Simulation summary

r²SCAN predicts that Lu2CrTh3O12 [Cmme] has a magnetic moment per atom of 0.0 Bohr magnetons per atom.
r2SCAN+rVV10 gives F-43m ZnS(100) on F-43m GaP(100), fit 2 a closest atomic contact across the interface of 2.31 Å.
r²SCAN predicts that Mn substituting for Fe in FeAsO4 [P-1] (1 in 10) has a calculated largest eigenvalue gap in the neighborhood of the Fermi level of 1.428 eV and a calculated energy gap between occupied and unoccupied states of 1.428 eV.
r2SCAN + spin-orbit coupling predicts that holes in MoTe2 [P-6m2] (remark: The undoped crystal's own electrons and holes change the coefficient by 10 μV/K or more up to 10¹⁹ per cm³ at 900 K, and the second set's often at heavier doping and lower temperature too. Those values hang on the gap, and on giving electrons and holes the same relaxation time. r2SCAN usually makes a gap too narrow. HSE06 gives these bands a gap of 1.17 eV) has a peak relaxation-time-normalized power factor at room temperature of 9.4 ×10¹⁰ W/(m K² s), a peak relaxation-time-normalized power factor at 600 K of 27 ×10¹⁰ W/(m K² s) and a peak relaxation-time-normalized power factor at 900 K of 46 ×10¹⁰ W/(m K² s).
r2SCAN+rVV10 with HSE06 band edges gives cubic CdSe(111)A with an Au(111) overlayer, fit 4 (remark: this method failed a lab check: a barrier's change between two metals on one substrate) an n-type SBH of 0.461 eV and a p-type SBH of 0.929 eV. In experiments on Au on CdSe, the Schottky barrier for electrons is 0.49 eV (300 K).
r2SCAN+rVV10 predicts that orthorhombic Li2SnSe3 [Cmc21] has a calculated density of 4.06 g/cm3, an energy above the lowest-energy combination of other phases of 15 meV atom⁻¹ and a cohesion energy of 3.40 eV/atom. Experiment gives Li2SnSe3 (monoclinic) a density of 4.078 g/cm³ (single crystal, calculated from X-ray cell).
r²SCAN predicts that Y6ON5 [C2/m] has an Y 4d partial density of states at the Fermi level per eV per Y atom of 0.22, an O 2p partial density of states at the Fermi level per eV per O atom of 0.025 and a N 2p partial density of states at the Fermi level per eV per N atom of 0.037.
r²SCAN predicts that tetragonal NdCoSi3 [I4mm] has a CIE L* of 79, an a* of 0.00, a color parameter b* of 2 and a C* (CIELAB color) of 2.
r2SCAN+rVV10 with HSE06 band edges predicts that interstitial S in In2Se2S [C2/m] (remark: further charges may be stable; The perfect crystal gains by a distortion that a defect or a carrier set off in another calculation, so it is probably unstable at 0 K, and these numbers are for the undistorted form) has a (+2/0) thermodynamic transition level above the valence band edge of 0.38 eV and a (+2/0) thermodynamic transition level below the conduction band edge of 1.61 eV.
r²SCAN predicts that pyrite-type NiAs2 [Pa-3] has a mean Bader effective charge QB of Ni of 0.10 e and a mean Bader effective charge QB of As of -0.05 e.
r²SCAN predicts that monoclinic Ti2TaSi3 [P2/m] has a heat of formation of -0.4 eV/atom.
r2SCAN with HSE06 band edges gives a substitutional fluorine impurity at the oxygen site in tetragonal NdBi2O4Br [P4/mmm] (in the growth that favours it most) a ΔHf (EF = E_VBM + Eg/2) of -0.74 eV.
r2SCAN+rVV10 gives PdTeSe [P3m1] an unscreened plasma energy of the conduction electrons of 5.04 eV, a minimum unscreened plasma energy over polarizations of 4.66 eV, a lowest bulk plasmon energy of 19.38 eV, a plasmonic figure of merit −ε′/ε″ at 633 nm of 0.81, a solar absorptance at zero transmittance of 28 % and a luminous transmittance of a 10 nm thick film of 19 %.
r²SCAN gives monoclinic Li4Sr3SnGeN6 [Cm] (remark: doubtful) a directional harmonic mean hole mass ⟨1/mh*⟩⁻¹ of 1.438 mₑ.
HSE06 gives trigonal NaSnP [P3m1] a calculated direct gap Eg^dir of 1.93 eV, a calculated fundamental gap including spin–orbit effects of 1.12 eV and a calculated smallest direct gap including spin–orbit coupling (SOC) of 1.91 eV. Experiment gives NaSnP (P63mc) an optical gap of 0.95 eV (from a Tauc plot for an indirect gap, at an unstated temperature, by diffuse reflectance).
r2SCAN+U predicts that tetragonal InVCl2F [P4/mmm] has an average electron effective mass of 0.29 mₑ.
r²SCAN gives Co2ZnGe [Fm-3m] an average Bader volume of Co of 11.3 Å^3, an average Bader volume of Zn of 10.2 Å^3 and an average Bader volume of Ge of 13.2 Å^3.
r²SCAN gives La2PtAl6 [P-3m1] an average Bader volume of La of 23.0 Å^3, an average Bader volume of Pt of 34.5 Å^3 and an average Bader volume of Al of 17.5 Å^3.
r2SCAN+rVV10 with HSE06 band edges gives 1L ZrSe3 in contact with Bi(01-12) (remark: the sheet didn't stay whole; this method failed a lab check: a barrier's change between two contacts, against spectra) an n-type SBH of 0.751 eV and a p-type SBH of 0.473 eV.
r²SCAN gives orthorhombic Gd7YO12 [I212121] (at 600 K) a third- to second-order force ratio F3/F2 in percent at classical thermal displacements of 21, a Γ_4ph as a percentage of Γ_total for heat-carrying phonons of 5 and a coherences' conductivity κC as a percentage of total lattice thermal conductivity of 16.
r²SCAN predicts that the (0001) facet of rhombohedral Sr2Pt3O8 [R-3m] (Sr-terminated, with 3 O beneath, from the bulk band edges) has an E_vac − E_VBM of 2.1 eV.
r2SCAN with HSE06 band edges predicts that a substitutional magnesium impurity at the aluminum site in hexagonal La3ZnAlS7 [P63] has a number of singly occupied orbitals in the +1 charge state of 0.00, a number of singly occupied orbitals in the 0 charge state of 1 and a number of singly occupied orbitals in the -1 charge state of 0.00.
HSE06 gives AgInS2(110) on top of CdGeAs2(110) (remark: not checked against measurements) a ΔEv (AgInS2 relative to CdGeAs2) of -0.89 eV and a ΔEc (AgInS2 relative to CdGeAs2) of 0.12 eV.
r²SCAN gives orthorhombic-I ZrO2 [Pbca] a hole effective mass along the a axis of 1.7 mₑ, a hole effective mass along [010] of 2.5 mₑ and a mh* along c of 15 mₑ.
PBE predicts that orthorhombic gadolinium scandium oxide has a cell length a of 5.775 Å, a lattice constant b of 8.016 Å and a c lattice constant of 5.512 Å. When it is measured, a = 5.745, b = 7.929, c = 5.481 Å (diffraction, on the paper's own axes).
r2SCAN with HSE06 band edges gives Hf2Ga3 deposited on AlN(0001) (remark: this method failed its lab check) an n-type SBH of 2.46 eV and a p-type SBH of 3.15 eV.
r²SCAN predicts that orthorhombic chromium(III) phosphide [Pnma] has a calculated density of 4.95 g/cm3, an energy above the lowest-energy combination of other phases of -95 meV atom⁻¹, a cohesion energy of 4.01 eV/atom and a density of states at the Fermi level of 0.21 per eV per atom. Measurements on it find a density of 5.49 g/cm³ (theoretical density).
r²SCAN predicts that tetragonal NbMo4Ir5 [P4/mmm] has a CIE L* of 83, an a* of -1, a color parameter b* of 0.00 and a C* (CIELAB color) of 1.
r²SCAN predicts that Ra2PaAmO6 [Fm-3m] has a mean Bader effective charge QB of Ra of 1.62 e, a mean Bader effective charge QB of Pa of 2.87 e, a mean Bader effective charge QB of Am of 2.05 e and a mean Bader effective charge QB of O of -1.36 e.
HSE06 predicts that rhombohedral RbIrCl6 [R-3m] has a calculated direct gap Eg^dir of 1.24 eV.
r²SCAN predicts that rhombohedral SrZr4(AsO4)6 [R-3] has a mean Bader effective charge QB of Sr of 1.73 e, a mean Bader effective charge QB of Zr of 2.79 e, a mean Bader effective charge QB of As of 2.92 e and a mean Bader effective charge QB of O of -1.27 e.
r²SCAN gives cubic scandium(III) carbonate [I213] (remark: has imaginary modes) a high-frequency dielectric constant of 3.03, a refractive index of 1.74, a birefringence of 0.000, a sub-bandgap reflectance of 0.073, an electronic polarizability αe of 16.5 Å³ per formula unit and a highest LO frequency of the IR-active modes of 1616 1/cm.